Calculated properties

With PBEsol+D3, we obtain for a neutral magnesium vacancy in wurtzite MgTe (36-atom supercell at -0.75% (0001) epitaxial strain) a maximum local spin moment of 0.362 Bohr magnetons.
As measured, MgO (Fm-3m) at ambient pressure has a volume of 9.44 Å³/atom (diffraction). With r2SCAN+D4, we obtain for MgO (Fm-3m) (at a pressure of 3 GPa) a volume of 9 Å³ per atom.
With DFT (r2SCAN), we obtain for TiFeRu2 (Fm-3m) (remark: the magnetic order is undecided) a largest local moment of 3.32 Bohr magnetons, a volume magnetization μ_0M of 0.87 T, an absolute spin polarisation at the Fermi level of 77 % and an energy advantage of parallel spin alignment over the best alternative arrangement of 4 meV per magnetic atom.
Calculations on BeMoO4 (P63mc) with DFT (r2SCAN) yield a formation energy of -2.4 eV atom⁻¹.
With DFT (r2SCAN), we obtain for Ti5In3 (P4/mmm) a formation energy of -0.2 eV atom⁻¹.
With PBE+D3(BJ), we obtain for a free-standing 2D crystal of ordered AlSe0.5S0.5 (bilayer, parallel stacking, Se over S) an interlayer binding energy of the bilayer of 0.190 J m⁻².
Calculations on Li2CN2 (I4/mmm) (at 9 GPa) with PBE0 yield a calculated bandgap of 5.9 eV.
With r2SCAN+U, we obtain for K2CrO3 (Cmc21) (remark: the magnetic order is undecided) a net magnetization of 0.3 μ_B/atom.
With PBE+D3(BJ), we obtain for a neutral sulfur vacancy (site 1 of 2) in Ga8Te3Se3S2 (Pm) (32-atom supercell) an average outward displacement of the defect's nearest neighbors of 0.359 Å and a maximum change in position of a host atom of 0.773 Å.
With DFT (r2SCAN), we obtain for SrMg2Sn2 (I4/mmm) a maximum phonon frequency ω_max at the Gamma point (no NAC) of 247 cm-1, a frequency of the lowest-lying optical mode of 48 cm-1 and a frequency of Sr vibrating in phase with its periodic images of 77 cm-1.
As measured, unstrained LaAl2Ge2 (P-3m1) has a band gap of 0 eV (a metal, no gap). Calculations on LaAl2Ge2 (P-3m1) (uniaxial strain ∥ [0001]: -1%) with DFT (r2SCAN) yield a calculated bandgap of 0.0 eV.
Calculations on TiSiC2 (P-4m2) with DFT (PBEsol) yield a min. optical phonon freq. at Γ (imag. as negative) of 255.4 cm-1, a lattice thermal conductivity at room temperature, averaged over x, y and z of 80.74 W/mK, a lattice thermal conductivity κ_⊥ (normal to c) at room temperature of 96.83 W/mK and a direction-averaged lattice contribution to the thermal conductivity at room temperature with every element isotopically pure of 87.56 W/mK.
With DFT (r2SCAN), we obtain for LiGaAs2O7 (C2) a conduction-band effective mass of 0.39 m_0.
Calculations on δ-TiH2 (Fm-3m) (+2% biaxial strain in the (001) plane, other dimensions held) with AM05 yield a density of electronic states g(E) within roughly 0.2 eV on either side of the Fermi level of 0.577 states/eV per atom, an avg. Fermi velocity v_F of 1.906 10⁵ m/s, a Drude plasma energy ħω_p averaged over directions of 2.797 eV, an in-plane Drude plasma frequency of 2.836 eV, a free-carrier plasma energy in the c direction of 2.717 eV and an orientationally averaged ρλ figure of merit of 12.00 10⁻¹⁶ Ω m².
With hybrid DFT (HSE06), we obtain for HgWO4 (I41/amd) a calculated minimum direct band gap of 4.25 eV.
With DFT (PBEsol), we obtain for B2 CuBe a logarithmically averaged phonon energy ħω_log of 28.8 meV and a λ⟨ω²⟩ of 479 meV².
With hybrid DFT (HSE06), we obtain for a free-standing 2D crystal of MoSeTe (two stacked monolayers, same orientation, tellurium over hollow sites) a calculated E_g (direct) of 1.243 eV.
Calculations on TlMnO3 (C2/m) with r2SCAN+U yield a volume of 16 Å³ per atom.
With r2SCAN+rVV10, we obtain for CuCrTeSe (P3m1) a formation energy of -0.3 eV atom⁻¹.
When CoO (rocksalt, Fm-3m) is measured, the density is 6.5 g/cm³. With r2SCAN+U, we obtain for CoO (P63/mmc) a crystal density of 6.40 g cm⁻³ and an E_hull (compound itself excluded from the hull) of 106 meV per atom.
With PBE+D3, we obtain for POF3 (P-3m1) a formation energy of -2.4 eV atom⁻¹.
With r2SCAN+rVV10, we obtain for AuPbSb (P63mc) a crystal density of 10.82 g cm⁻³, an E_hull (compound itself excluded from the hull) of -2 meV per atom, a cohesive energy of 3.30 eV atom⁻¹ and a Fermi-level density of states of 0.22 per eV per atom.
With r2SCAN+rVV10, we obtain for CaBeGe (P4/nmm) a crystal density of 3.65 g cm⁻³, an E_hull (compound itself excluded from the hull) of 64 meV per atom, a cohesive energy of 3.85 eV atom⁻¹ and a Fermi-level density of states of 0.10 per eV per atom.
Calculations on TaP (P-6m2) (with the lattice vectors of MoP) with DFT (PBEsol) yield an average nearest-neighbour interatomic distance of 2.439 Å and an average Ta-site bond length (6 nearest neighbors) of 2.439 Å.
With HSE06+D3, we obtain for In(NH3)2F3 (C2/m) a formation energy of -1.2 eV atom⁻¹.
Calculations on Mg5ScAl7Si5N18 (P1) with DFT (r2SCAN) yield a maximum e31,f of 1.49 C/m² and a largest ratio of the squared effective piezoelectric coefficient e31,f to the absolute permittivity of 20.0 GPa.
With DFT (PBE), we obtain for TiNbC2 (P4/mmm) a formation energy of -0.8 eV atom⁻¹.
Calculations on PbHgF3 (I4/mmm) with r2SCAN+rVV10 yield a volume of 17 Å³ per atom.
Calculations on PbHCl (P4/nmm) with DFT (LDA) yield a harmonic average of the effective mass of holes over crystal directions of 0.388 m_0.
With DFT (LDA), we obtain for MgSnGe2Sb4 (Cm) a volume of 25 Å³ per atom.
Calculations on Pr3PtP2 (Cmcm) with DFT (r2SCAN) yield a crystal density of 7.22 g cm⁻³ and a Fermi-level density of states of 0.377 per eV per atom.
Calculations on Hf3ON2 (R-3m) with DFT (r2SCAN) yield a net magnetization of 0.0 μ_B/atom.